{"formula": "tantalum pentoxide (Ta2O5)", "sg": "C2/m, #12", "case": "pressurized to 6 GPa", "xc": "hybrid DFT (HSE06)", "theoretical density [g/cm3]": 8.049, "average nearest-neighbor distance [Å]": 1.905, "minimum distance from Ta to its nearest neighbors [Å]": 1.885, "longest center-to-vertex distance in the Ta coordination polyhedron [Å]": 2.047, "ΔV/V [%]": -27.82, "experimental value": "Ta2O5 (phase not stated) at ambient pressure: density 8.2 g/cm³ (given as specific gravity)"}
{"formula": "Na2AgSnCl8", "sg": "P-1", "xc": "r2SCAN+rVV10", "conduction-band effective mass [mₑ]": 19.00}
{"formula": "RbLi2InCl6", "sg": "R-3", "case": "neutral Cl vacancy, 30-atom cell, from the pure elements", "xc": "r2SCAN+D3(BJ)-ATM", "remark": "doubtful: it includes the strain energy of another functional's geometry", "E_f [eV]": 3.4}
{"formula": "BaMg6Tl2", "sg": "P4/mmm", "xc": "DFT (r2SCAN)", "bare intraband plasma frequency ħω_p [eV]": 5.11, "lowest volume plasmon energy E_p [eV]": 10.09, "−ε′/ε″ (633 nm)": 0.83, "solar absorptivity of the opaque material [%]": 28, "T_lum (film thickness 10 nm) [%]": 23, "spectral extent of optical hyperbolicity [eV]": 0.00}
{"formula": "La5B4N9", "sg": "Pbcm", "case": "(111) surface", "xc": "DFT (r2SCAN)", "surface energy per unit area [J/m²]": 1.3}
{"formula": "Hg3TeO6", "sg": "Ia-3, #206", "xc": "DFT (r2SCAN)", "number of 2p electrons per oxygen atom in filled states": 5.1, "oxygen 2p band centre (filled states only, valence band top at zero) [eV]": -2.70}
{"formula": "ZnAs2(100) covered by ScPt3(100)", "xc": "r2SCAN+rVV10", "shortest distance across the interface [Å]": 2.46, "dipole-induced potential shift at the interface [eV]": 0.99}
{"formula": "intermetallic Ba2CaRh", "sg": "Immm, #71", "xc": "DFT (r2SCAN)", "net magnetization [μB/atom]": 0.0}
{"formula": "rubidium platinum selenide Rb2PtSe2", "sg": "Immm, #71", "xc": "WC", "computed minimum direct band gap [eV]": 1.482}
{"formula": "YGa3Si", "sg": "C2/m", "xc": "DFT (r2SCAN)", "shortest Si–Si distance [Å]": 2.34, "shortest Ga–Ga distance [Å]": 2.38, "nearest-neighbour bond length d(Y–Ga) [Å]": 2.89}
{"formula": "GaCuSeS", "sg": "I212121, #24", "xc": "DFT (r2SCAN)", "elastic constant C11 [GPa]": 105, "elastic constant C12 [GPa]": 62.9, "elastic constant C13 [GPa]": 62.4, "elastic constant C22 [GPa]": 106, "elastic constant C23 [GPa]": 63.4, "elastic constant C33 [GPa]": 108}
{"formula": "palladium tin antimonide Pd4SnSb3", "sg": "Imm2, #44", "xc": "DFT (r2SCAN)", "Fermi-level DOS including spin-orbit effects [per eV per atom]": 0.37}
{"formula": "intermetallic Ti3Pd6Sn", "sg": "P-1, #2", "xc": "DFT (r2SCAN)", "Ti 3d projected DOS at the Fermi level (states/eV per Ti atom)": 1.04, "Pd 4d projected DOS at the Fermi level (states/eV per Pd atom)": 0.23, "Sn 5s projected DOS at the Fermi level (states/eV per Sn atom)": 0.043, "Sn 5p projected DOS at the Fermi level (states/eV per Sn atom)": 0.42}
{"formula": "intermetallic La2Rh3Ga2", "sg": "Cmcm, #63", "xc": "DFT (r2SCAN)", "V_zz(Ga) [×10²¹ V/m²]": 3.70, "EFG asymmetry parameter η at the Ga site": 0.87, "unsigned quadrupole coupling constant (QCC) of Ga [MHz]": 15.3, "highest nuclear quadrupole resonance frequency of gallium [MHz]": 8.56}
{"formula": "potassium sodium lead oxide K2Na2PbO4", "sg": "C2/m, #12", "xc": "DFT (r2SCAN)", "remark": "doubtful", "direction-averaged hole mass m_h (harmonic mean) [mₑ]": 2.180}
{"formula": "SrZn2As2(10-11) covered by MgO(100)", "xc": "r2SCAN+rVV10", "interface separation energy [J/m²]": 0.487, "shortest distance across the interface [Å]": 2.24, "dipole-induced potential shift at the interface [eV]": -0.814}
{"formula": "Al0.3125Ga0.6875P/In0.375Al0.0625Ga0.5625As0.125P0.875 on GaP(001)", "xc": "HSE06+SOC", "conduction band step from Al0.3125Ga0.6875P to In0.375Al0.0625Ga0.5625As0.125P0.875 [eV]": 0.0196, "valence band step from In0.375Al0.0625Ga0.5625As0.125P0.875 to Al0.3125Ga0.6875P [eV]": -0.429, "computed band gap E_g of Al0.3125Ga0.6875P [eV]": 2.22, "computed band gap E_g of In0.375Al0.0625Ga0.5625As0.125P0.875 [eV]": 1.81}
{"formula": "Na2Sb(SO4)F3", "sg": "Cmce", "xc": "DFT (r2SCAN)", "r2SCAN E_g w/o SOC [eV]": 5.09}
{"formula": "chromium(II) chloride (CrCl2)", "sg": "Pnnm, #58", "case": "(110) facet, terminated by Cl over Cl and 2 Cr, from the bulk band edges", "xc": "r2SCAN+U", "CBM depth below vacuum [eV]": 4.4}
{"formula": "intermetallic Ti10Sn7", "sg": "P-31m, #162", "case": "point defect Hf_Ti (14-fold site), site fraction 1/20", "xc": "optB88-vdW", "DOS within ~0.4 eV of E_F [states/eV per atom]": 0.909}
{"formula": "intermetallic Pd3PtZn", "sg": "C2/c, #15", "xc": "DFT (r2SCAN)", "imaginary part of the interband dielectric function at 0.5 eV": 106, "imaginary part of the interband dielectric function at 0.75 eV": 76, "imaginary part of the interband dielectric function at 1 eV": 53, "imaginary part of the interband dielectric function at 1.25 eV": 46, "imaginary part of the interband dielectric function at 1.5 eV": 38, "imaginary part of the interband dielectric function at 2 eV": 22}
{"formula": "TiPTe", "sg": "Immm, #71", "case": "lattice parameters set to TiPSe values", "xc": "r2SCAN+rVV10", "DOS within ~0.2 eV of E_F [states/eV per atom]": 0.098}
{"formula": "scandium gallium titanium oxide Sc2GaTiO5", "sg": "Cm, #8", "xc": "r2SCAN+U", "theoretical density [g/cm3]": 3.98, "decomposition energy ΔE_d (compound minus competing phases) [meV atom⁻¹]": 50, "D(E_F) [per eV per atom]": 0.04}
{"formula": "thallium mercury telluride Tl2Hg3Te4", "sg": "C2/c, #15", "case": "structure relaxed with r2SCAN+rVV10", "xc": "r2SCAN0", "computed bandgap [eV]": 2.1, "experimental value": "optical gap 0.9 eV (at an unstated temperature)"}